Tables give the electron affinity of bismuth as 0.94 eV.

The electron affinity of the astatine atom is 2.42 eV.

What is the electron affinity of radon? It is zero or negative, since the atom doesn't bind an extra electron.

Tables give the electron affinity of thorium as 0.61 eV.